Computed values

At the r2SCAN+rVV10 level, Tl5Nb2S4Cl9 (space group #71) shows a first-order pressure coefficient of the electronic gap of -99.4 meV/GPa, a calculated ∂E_g/∂(ln V) of 2.54 eV, a calculated derivative of the smallest direct gap with respect to ln V of 2.49 eV and a K of 25.5 GPa.
At the r2SCAN+U level, MgInCrO4 (space group P4122) shows a first-order pressure coefficient of the electronic gap of 10.7 meV/GPa, a calculated ∂E_g/∂(ln V) of -1.89 eV, a calculated derivative of the smallest direct gap with respect to ln V of -1.89 eV, a log-log slope of magnetic moment versus volume of 0.14 and a K of 177 GPa.
According to r2SCAN+rVV10, Ga2Se5 (gallium selenide) (space group #12) has a first-order pressure coefficient of the electronic gap of -24.8 meV/GPa, a calculated ∂E_g/∂(ln V) of 0.51 eV, a calculated derivative of the smallest direct gap with respect to ln V of 0.09 eV and a K of 20.6 GPa.
At the r²SCAN level, bismuth copper oxyselenide (space group #129) shows a first-order pressure coefficient of the electronic gap of 38.7 meV/GPa, a calculated ∂E_g/∂(ln V) of -3.27 eV, a calculated derivative of the smallest direct gap with respect to ln V of -5.33 eV and a K of 84.6 GPa. Measurements on it find a bulk modulus of 83 GPa (powder, synchrotron XRD in diamond anvil cell).